First-principles data

Within PBEsol+D3(BJ), BaSbAs [Cmmm] (at 4.5 GPa) is found to have a calculated VBM–CBM gap of 0.00 eV.
Within hybrid DFT (HSE06), Cu3AsSeS3 [Cm] is found to have a calculated VBM–CBM gap of 0.91 eV.
Within DFT (r2SCAN), LaPr$_3$PdCu$_3$ [Pmm2] (remark: 4f levels left out) is found to have a calculated VBM–CBM gap of 0.00 eV.
Within hybrid DFT (HSE06), CsCr5S8 [C2/m] is found to have a calculated VBM–CBM gap of 2.07 eV.
Within r2SCAN+rVV10, TaSi [Cmmm] is found to have a calculated VBM–CBM gap of 0.00 eV.
SbAs$_2$P [P4mm] was studied in hybrid DFT (HSE06), where its calculated VBM–CBM gap equals 0.00 eV.
Ir5Pt [Cmmm] was studied in hybrid DFT (HSE06), where its calculated VBM–CBM gap equals 0.00 eV.
Sc$_6$Se$_5$S [P$\bar{6}$2m] was studied in r2SCAN+rVV10, where its calculated VBM–CBM gap equals 0.00 eV.
Within hybrid DFT (HSE06), VRuP [P2$_1$/m] is found to have a calculated VBM–CBM gap of 0.00 eV.
MgIn2SnBr6 [R3] was studied in r2SCAN+rVV10, where its calculated VBM–CBM gap equals 2.98 eV.
AuCu$_2$Al$_3$ [P4/mmm] was studied in HSEsol, where its calculated VBM–CBM gap equals 0.00 eV.
ZrSnPtSe$_6$ [Cm] was studied in DD-r2SCANH+SOC, where its calculated VBM–CBM gap equals 1.17 eV.
Within DFT (r2SCAN), Rb3PaGe2O8 [P-3m1] is found to have a calculated VBM–CBM gap of 2.94 eV.
Within hybrid DFT (HSE06), CdInGaTe$_2$Se$_2$ [C2] is found to have a calculated VBM–CBM gap of 1.80 eV.
Within hybrid DFT (HSE06), Rb$_2$U$_3$NpO$_{12}$ [R$\bar{3}$m] is found to have a calculated VBM–CBM gap of 1.92 eV.
Ba$_2$YInSe$_5$ [Cmc2$_1$] (at the r2SCAN+rVV10 geometry) was studied in G0W0@r2SCAN, where its calculated VBM–CBM gap equals 2.52 eV. Experiment gives it a band gap of 2.31 eV (powder, diffuse reflectance).